First-principles data

CdCl2-type NiI2 / r2SCAN+U+rVV10 / largest spin moment within a sphere 1.52 μB [experiment: ordered moment = 1.6 μB (for Ni, 4.2 K, neutron diffraction)]